Computed values

[PET-OMAD-S (machine-learned potential)] magnesite (MgCO₃) (space group R3̄c): incompressibility = 110 GPa; vs experiment: bulk modulus = 117 GPa (magnesite, single crystal, high-pressure single-crystal XRD)
[DFT (r2SCAN)] TiW₂ (space group P3̄m1): incompressibility = 239 GPa
[DFT-PBEsol] ordered CaSe₀.₅S₀.₅ (space group P4/mmm): incompressibility = 56 GPa
[DFT-PBEsol] rock-salt ZnS (space group Fm3̄m): incompressibility = 100 GPa; vs experiment: bulk modulus = 103.6 GPa (6-coordinate, high-pressure phase)
[DFT-PBE] hexagonal close-packed Os: incompressibility = 400 GPa; vs experiment: bulk modulus = 395 GPa (quasi-hydrostatic, helium pressure medium, high-pressure compression)
[DFT (r2SCAN)] Hf2Li (space group I4/mmm): incompressibility = 48 GPa
[DFT (LDA)] rock-salt RbBr (space group Fm3̄m): incompressibility = 19 GPa; vs experiment: bulk modulus = 13 GPa (polycrystal, 298 K)
[DFT-PBEsol] geikielite (MgTiO₃) (space group R3̄): incompressibility = 175 GPa; vs experiment: bulk modulus = 161 GPa (single crystal, high-pressure single-crystal X-ray diffraction)